Q: What does r2SCAN give for Bi3SbO7 in P-1, No. 2?
A: The shear elastic modulus is 45.4 GPa, the E-modulus is 115 GPa, the Poisson's ratio (μ) is 0.27, the calculated density is 8.65 g/cm3, the bulk modulus is 75.6 GPa and the AU is 1.5.

Task: estimate the r²SCAN+rVV10 result for AlC3NH8Cl2 in P-1, No. 2.
Answer: shear elastic modulus 5.8 GPa, E-modulus 14.9 GPa, Poisson's ratio (μ) 0.28, calculated density 1.56 g/cm3, bulk modulus 11.1 GPa and AU 0.70

Q: What does r2SCAN give for CaMgZn2O4 in I-42m, No. 121?
A: The shear elastic modulus is 27.1 GPa, the E-modulus is 74.9 GPa, the Poisson's ratio (μ) is 0.38, the calculated density is 4.18 g/cm3, the bulk modulus is 87.2 GPa and the AU is 8.3.

Task: estimate the r2SCAN result for YHf2N3 in P-3m1, No. 164.
Answer: shear elastic modulus 170 GPa, E-modulus 412 GPa, Poisson's ratio (μ) 0.21, calculated density 10.9 g/cm3, bulk modulus 241 GPa and AU 0.12

Task: estimate the r2SCAN result for β-AgGaO2.
Answer: shear elastic modulus 15.7 GPa, E-modulus 45.0 GPa, Poisson's ratio (μ) 0.43, calculated density 6.39 g/cm3, bulk modulus 110 GPa and AU 1.3
In experiments on AgGaO2 (3-layer polytype, R-3m), the bulk modulus is 169 GPa (powder, synchrotron XRD to 9.7 GPa).

Task: estimate the r2SCAN result for WCoB in Pnma, No. 62.
Answer: shear elastic modulus 215 GPa and E-modulus 536 GPa

Task: estimate the r²SCAN+rVV10 result for C20H28N2O4 in P-1.
Answer: shear elastic modulus 5.8 GPa, E-modulus 15.7 GPa, Poisson's ratio (μ) 0.36, calculated density 1.34 g/cm3, bulk modulus 16.0 GPa and AU 7.2

Task: estimate the r2SCAN result for ErMoO4Br in P-1, No. 2.
Answer: shear elastic modulus 27.2 GPa, E-modulus 70.4 GPa, Poisson's ratio (μ) 0.29, calculated density 5.55 g/cm3, bulk modulus 56.3 GPa and AU 1.4

Task: estimate the r2SCAN result for PdAu3Sn6 in P3m1, No. 156.
Answer: shear elastic modulus 17.6 GPa, E-modulus 49.2 GPa, Poisson's ratio (μ) 0.40, calculated density 9.91 g/cm3, bulk modulus 82.8 GPa and AU 0.31

Task: estimate the r2SCAN result for Ti4Ta9V5Ge6C12 in Cm.
Answer: shear elastic modulus 134 GPa and E-modulus 335 GPa

Q: What does r2SCAN give for Sr2Zn7Ga in P-4m2, No. 115?
A: The shear elastic modulus is 27.3 GPa, the E-modulus is 70.5 GPa, the Poisson's ratio (μ) is 0.29, the calculated density is 5.83 g/cm3, the bulk modulus is 56.5 GPa and the AU is 0.69.

Task: estimate the r²SCAN+rVV10 result for Ba2SeF2 in Fddd.
Answer: shear elastic modulus 18.6 GPa, E-modulus 49.6 GPa, Poisson's ratio (μ) 0.33, calculated density 5.02 g/cm3, bulk modulus 48.7 GPa and AU 1.0

Task: estimate the r2SCAN result for BaRh3Si2 in Imma, No. 74.
Answer: shear elastic modulus 76.3 GPa, E-modulus 195 GPa, Poisson's ratio (μ) 0.28, calculated density 8.11 g/cm3, bulk modulus 145 GPa and AU 0.10

Task: estimate the r2SCAN result for ErMnGe in Pnma, No. 62.
Answer: shear elastic modulus 56 GPa and E-modulus 138 GPa

Q: What does r2SCAN give for YZr4O9 in P1, No. 1?
A: The shear elastic modulus is 77 GPa and the E-modulus is 204 GPa.

Task: estimate the r2SCAN result for InAsS4 in I-4, No. 82.
Answer: shear elastic modulus 11 GPa and E-modulus 27 GPa